Computed values

We ran r2SCAN+rVV10 on rhombohedral Rb4NaTl3I8 [R-3m, no. 166] and found that its energy above the convex hull is 22 meV/atom, its cohesion energy is 2.73 eV per atom, its theoretical density is 4.67 g cm⁻³ and its formation enthalpy with spin-orbit coupling is -1.247 eV per atom.
We ran HSE on the (100) face of tetragonal Tl2CdGeS4 [I-42m, no. 121] (7.7 Å thin film) and found that its surface EA is 4.63 eV.
We ran r²SCAN on tetragonal LuBi2O4Br [P4/mmm, no. 123] (T = 300 K) and found that its cubic anharmonic force as a percentage of the harmonic force at classical thermal displacements is 15, its percentage of the inverse lifetime of heat-carrying phonons due to four-phonon collisions is 10 and its percent of lattice heat conduction due to interband phonon tunneling is 4.
We ran HSE on cubic Hg7Sn [Fm-3m, no. 225] and found that its average DOS within approximately ±0.2 eV of the Fermi level is 0.293 states/eV per atom.
When hexagonal NbBe3 [P63/mmc, no. 194] is calculated with r²SCAN, the mean formation energy of a set of vacancies is 2.06 eV.
When rhombohedral LiSc3Sb2Te2 [R-3m, no. 166] is calculated with r²SCAN, the theoretical density is 5.15 g cm⁻³, the decomposition energy ΔEd (compound minus competing phases) is 13 meV/atom, the cohesion energy is 4.16 eV per atom and the Fermi-level density of states is 0.13 per eV per atom.
We ran r2SCAN+rVV10 shifted to the HSE06 gap on CuAu-I-type Ga2SbAs and found that its refractive index in the long-wavelength limit is 3.59, its optical permittivity ε_opt is 12.9, its real part of the complex refractive index at 589 nm is 4.40, its static electronic birefringence is 0.033, its birefringence (λ = 589 nm) is 0.037 and its direct absorption edge (α = 1 μm⁻¹) is 0.77 eV.
When tetragonal HfCoPdIn [P42/mmc, no. 131] is calculated with DFT-LDA (remark: doubtful: it includes the strain energy of another functional's geometry), the relative energy E_rel (reference: F-43m ordering) is -11.54 meV/atom.
We ran r²SCAN on K2Cd(O2)(SeO4)2 [P-1] and found that its conduction-band effective mass at 7° from the normal to the (001) plane is 29 m_0 and its electron effective mass along a direction 11° from [100] is 49 m_0.
When hexagonal Sc2CrAl3 [P63/mmc, no. 194] is calculated with r²SCAN, the B0 is 94 GPa.
When triclinic CaHf7O15 [P-1, no. 2] is calculated with r²SCAN, the Bader partial charge averaged over Ca sites is 1.61 e, the Bader partial charge averaged over Hf sites is 2.72 e and the Bader partial charge averaged over O sites is -1.38 e.
When orthorhombic Eu2CuS3 [Pnma, no. 62] is calculated with r²SCAN, the density of electronic states at εF is 1.13 per eV per atom.
We ran r²SCAN on triclinic tribarium tungstate (Ba3WO6) [P-1, no. 2] and found that its electric field gradient Vzz at W is 4.89 ×10²¹ V/m² and its ηQ(W) is 0.35.
When monoclinic YCoF5 [C2/c, no. 15] is calculated with r2SCAN+U, the Pugh's ductility index (B/G) is 2.74, the longitudinal speed of sound is 6.02 km/s, the vt is 2.98 km/s, the average speed of sound is 3.35 km/s, the Debye temperature is 408 K and the minimal lattice thermal conductivity (k_min) is 1.1 W/(m K).
We ran MACE-MPA-0 (machine-learned potential) on cubic TiHfCr4 [F-43m, no. 216] and found that its lowest zone-centre optic mode frequency (negative when imaginary) is 145.1 cm^-1.
When the (100) surface of FeGa3 [P42/mnm] (ending in FeGa2 over FeGa2, from the bulk band edges) is calculated with r²SCAN, the surface EA is 4.16 eV.
When trigonal NaPbVF6 [P-31c, no. 163] is calculated with r2SCAN+U, the depth of the other spin channel's band edge below the valence band maximum is 2.11 eV and the onset of opposite-spin states above the bottom of the conduction band is 1.20 eV.
We ran r²SCAN on Mn4GaGeC2 [P-6m2] and found that its real part of the relative permittivity at 633 nm is 8.3 and its imaginary permittivity ε″ at 633 nm is 24.
When O incorporated on the As sublattice (O_As) in orthorhombic SrCaMgSbAs [Cmc21, no. 36] (growth conditions giving the lowest defect formation energy) is calculated with r2SCAN+rVV10 with HSE06 band edges, the formation energy with the Fermi level at midgap is 2.48 eV.
When SrAuGa3 [I4mm] is calculated with r²SCAN, the unscreened free-carrier plasma energy ħω_p is 5.93 eV, the smallest eigenvalue of the unscreened plasma frequency tensor is 5.37 eV, the lowest plasmon frequency is 12.68 eV, the −ε1/ε2 at 633 nm is 0.87, the solar absorptance αs (opaque) is 35 % and the visible light transmission (VLT) through a 10 nm film is 33 %.
We ran r²SCAN on orthorhombic ZnMnSnSe4 [Imma, no. 74] and found that its B0 is 62 GPa.
We ran r2SCAN+U on trigonal PbMn2O6 [P-31m, no. 162] and found that its magnetic moment per atom is 0.00 μB/atom.
We ran r²SCAN on orthorhombic Nb2Au2Al [Cmmm, no. 65] and found that its NN Au–Al separation is 2.53 angstrom and its Nb–Nb nearest-neighbor distance is 2.73 angstrom.
When monoclinic TlWOCl4 [C2/m, no. 12] is calculated with HSE, the calculated lowest direct bandgap is 0.75 eV.
When cubic cobalt metal (Co) [Fm-3m, no. 225] is calculated with r²SCAN, the second-order elastic constant C12 is 176.4 GPa, the second-order elastic constant C44 is 169.6 GPa, the maximum atom-resolved spin moment is 1.879 Bohr magnetons, the Voigt-Reuss-Hill Poisson ratio ν_VRH is 0.282, the longitudinal wave speed cL in a polycrystal is 6.311 km/s and the vt (polycrystal) is 3.478 km/s. When Co (Fm-3m) is measured, the C12 is 160 GPa (298 K), the C44 is 92 GPa (298 K) and the Poisson's ratio is 0.337 (β (fcc), 298 K). When Co (P63/mmc) is measured, the longitudinal speed of sound is 5.88 km/s (293 K) and the transverse speed of sound is 3000 m/s. When Co (cubic close-packed (fcc), nanocrystalline, Fm-3m) is measured, the ordered moment is 1.8 μB (film, 21.6 nm, for Co, 300 K, SQUID magnetometry).
We ran r²SCAN on rhombohedral CaLa2TiO6 [R-3, no. 148] and found that its B0 is 130 GPa.
We ran r2SCAN + spin-orbit coupling on rhombohedral LaMn2Si [R3m, no. 160] and found that its magnetocrystalline anisotropy K is 1.23 MJ/m³ and its magnetocrystalline energy is 0.32 meV per magnetic atom.
We ran r²SCAN on Nb2Cu3Si [P63/mmc] and found that its average DOS within approximately ±0.4 eV of the Fermi level is 0.903 states/eV per atom.
When orthorhombic Cu3Zn [Pmm2, no. 25] is calculated with r²SCAN, the formation energy per atom is -0.06 eV per atom. In the lab, Cu3Zn (phase not stated) shows a formation enthalpy of -30.1 kJ/mol (298 K).
When Mg incorporated on the In sublattice (Mg_In) in tetragonal AgIn3P2Se2 [P-4m2, no. 115] (Wyckoff 2f, x = 0.5, y = 0.5, z = 0.26, most favourable chemical potentials for this defect) is calculated with r2SCAN+rVV10 with HSE06 band edges, the formation energy at the VBM for charge state 0 is 1.55 eV and the formation energy at the VBM for charge state -1 is 1.61 eV.
When tetragonal Tl2CdSiSe4 [I-42m, no. 121] is calculated with r2SCAN+rVV10 shifted to the HSE06 gap, the calculated blueshift of the absorption onset from the bandgap is 0.81 eV, the direct absorption edge (α = 10 μm⁻¹) is 2.59 eV, the direct-transition absorption coefficient α(589 nm) is 1.7 per μm and the ideal solar cell efficiency for a 0.5 μm thick absorber with direct absorption only is 12.8 %.
We ran r2SCAN+rVV10 on Fm-3m BaF2(111) on Fm-3m BaS(100) and found that its work of interfacial separation is 0.403 J/m^2, its smallest cross-interface atomic separation is 2.72 angstrom and its interface dipole potential step ΔV is -0.172 eV.